Simulation summary

According to r²SCAN+D3(BJ), an ultrathin sheet of rhombohedral Se₆Sn₂Zr (R3̄) (3 layers thick) has a surface ionization potential (IP) of 6.36 eV.
According to r2SCAN meta-GGA, monoclinic Ge₂Sc₆SnTe₃ (C2/m) has a per-atom electron population of the occupied Ge(4s) states of 1.5, a centre of gravity of the occupied Ge 4s states with respect to the Fermi energy of -8.20 eV, a per-atom electron population of the occupied Ge(4p) states of 3.5, a centre of gravity of the occupied Ge 4p states with respect to the Fermi energy of -1.75 eV, a per-atom electron population of the occupied Te(5s) states of 1.7 and a centre of gravity of the occupied Te 5s states with respect to the Fermi energy of -11.96 eV.
According to MACE-MPA-0 (machine-learned potential), tetragonal K₂O (P4₂/mnm) has a formation energy of -1.09 eV atom⁻¹. Measurements on K2O (cubic, Fm-3m) find a formation enthalpy of -363 kJ/mol.
According to r²SCANh, monoclinic AsK₃S₁₁Ta₂ (Cc) has an average volume per atom of 25.5 Å3/atom. As measured, it has a volume of 24.22 Å³/atom (100 K, diffraction).
At the DFT (PBEsol) level, Cu2GeO3 (Imm2) shows an average volume per atom of 11.7 Å3/atom.
At the r2SCAN meta-GGA level, trigonal AlAu₄In₂Sn₃ (P3m1) shows an intraband plasma frequency of 5.42 eV, an rms Fermi velocity ⟨v_F²⟩^(1/2) of 8.94 ×10⁵ m/s, an interconnect figure of merit ρλ of 16.1 ×10⁻¹⁶ Ω m², a minimum unscreened plasma frequency of 4.05 eV, a largest principal plasma frequency of 5.99 eV and a ρλ product along the best axis of 13.2 ×10⁻¹⁶ Ω m².
At the HSE06 hybrid DFT level, Ce at the In position in InGaZnO4 glass (remark: this method failed its lab check; a learned potential made the glass) shows a SD of the (+1/0) level above EV over sites of 0.24 eV.
At the r2SCAN meta-GGA level, orthorhombic Hf₃MgPt₂ (Pmc2₁) shows an average volume per atom of 20.0 Å3/atom.
At the r2SCAN meta-GGA level, tetragonal AlAuMn (P4/mmm) shows a Mn 3d partial density of states at the Fermi level per eV per Mn atom of 0.43, an Au 5d partial density of states at the Fermi level per eV per Au atom of 0.068 and an Al 3p partial density of states at the Fermi level per eV per Al atom of 0.21.
According to r2SCAN meta-GGA, hexagonal CaS₂Y (P6₃/mmc) has a real part of the dielectric function at 633 nm of -0.55 and an imaginary part of the relative permittivity at 633 nm of 2.2.
At the HSE06+SOC level, holes in MgHg4Te5 (I-4m2) shows a thermoelectric power (TEP) at 600 K with doping of 1e+18 per cubic centimetre of -26 μV K⁻¹, a thermoelectric power (TEP) at 600 K with doping of 1e+19 per cubic centimetre of 312 μV K⁻¹, a thermoelectric power (TEP) at 600 K with doping of 1e+20 per cubic centimetre of 157 μV K⁻¹ and a thermoelectric power (TEP) at 600 K with doping of 1e+21 per cubic centimetre of 50 μV K⁻¹.
According to r²SCAN+rVV10, orthorhombic Ba₂InS₅Ti (Cmc2₁) has a DOS effective mass md* of the conduction band of 12 m_e, an effective density of states for electrons at room temperature of 1e+21 per cm³, an energy offset of the next same-spin conduction band of 0.02 eV, an effective mass of holes of 7.0 m_e, a hole density-of-states effective mass of 12 m_e and an effective density of states in the valence band at room temperature of 1e+21 per cm³.
At the r2SCAN meta-GGA level, rhombohedral Ca₇In₁₀ (R3̄m) shows an intraband plasma frequency of 2.79 eV, an rms Fermi velocity ⟨v_F²⟩^(1/2) of 4.48 ×10⁵ m/s, an interconnect figure of merit ρλ of 34.3 ×10⁻¹⁶ Ω m², a minimum unscreened plasma frequency of 2.62 eV, a largest principal plasma frequency of 2.87 eV and a ρλ product along the best axis of 33.6 ×10⁻¹⁶ Ω m².
At the HSE06 hybrid DFT level, the point defect Au_{Mg}⁰ (site 2 of 2) in orthorhombic AuMg₂ (Pnma) (gold-rich, 24 atoms/cell) (remark: doubtful: it includes the strain energy of another functional's geometry) shows a ΔEf of -0.90 eV.
At the r²SCAN+U+rVV10 level, trigonal HgI₆InV (P312) shows a N(EF) with SOC of 0.43 per eV per atom.
At the r²SCAN+rVV10 shifted to the HSE06 gap level, triclinic C₁₁H₁₀Cu₂I₂N₂S (P1̄) shows an absorption threshold for vertical transitions at α = 1 μm⁻¹ of 2.85 eV, a theoretical absorption edge offset above Eg of 0.07 eV, an absorption threshold for vertical transitions at α = 10 μm⁻¹ of 3.06 eV, a direct absorption coefficient at 589 nm of 0.00 per μm and a limiting efficiency of a 0.5-micrometre-thick solar cell based on the direct absorption spectrum of 6.4 %.